- black dioptase (CuSiO3) in R-3: DFT-r2SCAN constant-volume heat capacity at 50 K 11.5 J/(mol K), constant-volume heat capacity at 100 K 32.0 J/(mol K), constant-volume heat capacity at 200 K 62.5 J/(mol K), constant-volume heat capacity at 298 K 82.0 J/(mol K), constant-volume heat capacity at 600 K 109.0 J/(mol K), constant-volume heat capacity at 1000 K 118.5 J/(mol K)
- Zr2Cu2Ga in Immm: DFT-r2SCAN energy above the hull (EAH) 85 meV atom⁻¹, crystal binding energy relative to isolated atoms 4.72 eV per atom, Fermi-level density of states 0.75 per eV per atom, unrenormalized Sommerfeld coefficient γ0 8.85 mJ/(mol K²), D_calc 7.49 g/cm3
- Ca2Cu3Ga6 in P-62m: DFT-r2SCAN energy above the hull (EAH) 36 meV atom⁻¹, crystal binding energy relative to isolated atoms 3.34 eV per atom, Fermi-level density of states 0.31 per eV per atom, unrenormalized Sommerfeld coefficient γ0 8.1 mJ/(mol K²), D_calc 5.75 g/cm3
- BaCr4S7 in P21/c: DFT-r2SCAN constant-volume heat capacity at 50 K 54 J/(mol K), constant-volume heat capacity at 100 K 139 J/(mol K), constant-volume heat capacity at 200 K 235 J/(mol K), constant-volume heat capacity at 298 K 266 J/(mol K), constant-volume heat capacity at 600 K 290 J/(mol K), constant-volume heat capacity at 1000 K 296 J/(mol K)
- AuAg in P-6m2: DFT-PBEsol lowest Γ-point phonon frequency excluding acoustic modes (imaginary reported as negative) 61.27 cm⁻¹, average linear thermal expansion coefficient at room temperature 15.48 ×10⁻⁶ K⁻¹, basal-plane linear expansion coefficient α⊥ at room temperature 15.65 ×10⁻⁶ K⁻¹, linear thermal expansion coefficient parallel to the c axis at room temperature 15.12 ×10⁻⁶ K⁻¹, mean Gruneisen parameter ⟨γ⟩ (300 K) 2.771, Cp at room temperature 51.08 J/(mol K); vs lab value: Au0.5Ag0.5 (alloy, Fm-3m): linear thermal expansion coefficient 16.4 10⁻⁶/K (273 to 373 K, weighing in water at several temperatures)
- NbCoGa2 in P4/mmm: DFT-r2SCAN energy above the hull (EAH) 91 meV atom⁻¹, crystal binding energy relative to isolated atoms 4.46 eV per atom, Fermi-level density of states 0.32 per eV per atom, unrenormalized Sommerfeld coefficient γ0 3.00 mJ/(mol K²), D_calc 8.66 g/cm3
- YZr3Co8 in R3m: DFT-r2SCAN energy above the hull (EAH) 55 meV atom⁻¹, crystal binding energy relative to isolated atoms 5.09 eV per atom, Fermi-level density of states 0.57 per eV per atom, unrenormalized Sommerfeld coefficient γ0 16.1 mJ/(mol K²), D_calc 8.09 g/cm3
- Ce2PtGa in Amm2: DFT-r2SCAN energy above the hull (EAH) 45 meV atom⁻¹, crystal binding energy relative to isolated atoms 4.98 eV per atom, Fermi-level density of states 1.14 per eV per atom, unrenormalized Sommerfeld coefficient γ0 10.76 mJ/(mol K²), D_calc 9.09 g/cm3, energy of formation including the spin-orbit interaction -0.858 eV per atom
- Y3Co6Al2 in Im-3m: DFT-r2SCAN energy above the hull (EAH) 26 meV atom⁻¹, crystal binding energy relative to isolated atoms 4.61 eV per atom, Fermi-level density of states 0.82 per eV per atom, unrenormalized Sommerfeld coefficient γ0 21.2 mJ/(mol K²), D_calc 6.33 g/cm3
- Cs2AgInAt6 in Fm-3m: r2SCAN+rVV10 energy above the hull (EAH) 30 meV atom⁻¹, Fermi-level density of states 0.16 per eV per atom, unrenormalized Sommerfeld coefficient γ0 3.8 mJ/(mol K²), D_calc 6.55 g/cm3, energy of formation including the spin-orbit interaction -0.770 eV per atom
- Sr4AgSn3 in Pmm2: DFT-r2SCAN energy above the hull (EAH) 62 meV atom⁻¹, crystal binding energy relative to isolated atoms 3.12 eV per atom, Fermi-level density of states 0.40 per eV per atom, unrenormalized Sommerfeld coefficient γ0 7.60 mJ/(mol K²), D_calc 4.89 g/cm3, energy of formation including the spin-orbit interaction -0.638 eV per atom
- amorphous Co55B19P18Zr8 alloy: DFT-r2SCAN (remark: a learned potential made the glass) vibrational entropy at room temperature 2.84 k_B per atom, zero-point vibrational energy (ZPVE) 52.9 meV atom⁻¹